DFT results

LaNiSb (space group P63/mmc, No. 194) by DFT (PBEsol) => mean atomic volume 23 Å³ per atom
KCdGaSb2 (space group Pnma, No. 62) by HSE06+D3 => mean atomic volume 29 Å³ per atom
KBiGeO4 (space group P21/m, No. 11) by r2SCAN meta-GGA => mean atomic volume 18 Å³ per atom
CaRuO5 (space group Cc, No. 9) by r2SCAN meta-GGA => mean atomic volume 14 Å³ per atom
Mn3Cr5Fe3Si5 (space group R3m), -3% biaxial strain in the (0001) plane by DFT (PBEsol) (remark: doubtful) => mean atomic volume 11 Å³ per atom
K5Np3O12 (space group P-62m, No. 189) by r²SCAN+U => mean atomic volume 17 Å³ per atom
Ba16Ti7SnSe32 (space group Cm, No. 8) by HSEsol => mean atomic volume 31 Å³ per atom
CuCr2O7·2H2O (space group P21/c) by r²SCAN+rVV10 => mean atomic volume 11 Å³ per atom; vs expt.: volume = 11.31 Å³/atom (diffraction)
Sc3YAlN5 (space group I4mm, No. 107) by DFT (PBEsol) => mean atomic volume 11 Å³ per atom
MgIn2SnN4 (space group I-42m) by r2SCAN meta-GGA => mean atomic volume 15 Å³ per atom
BaCdTe2 (space group P21/c, No. 14) by HSE06 hybrid DFT => mean atomic volume 40 Å³ per atom
15R-SiC (space group R3m) by GFN1-xTB (tight binding) => mean atomic volume 11 Å³ per atom; vs expt.: SiC (P3m1): volume = 10.33 Å³/atom (diffraction)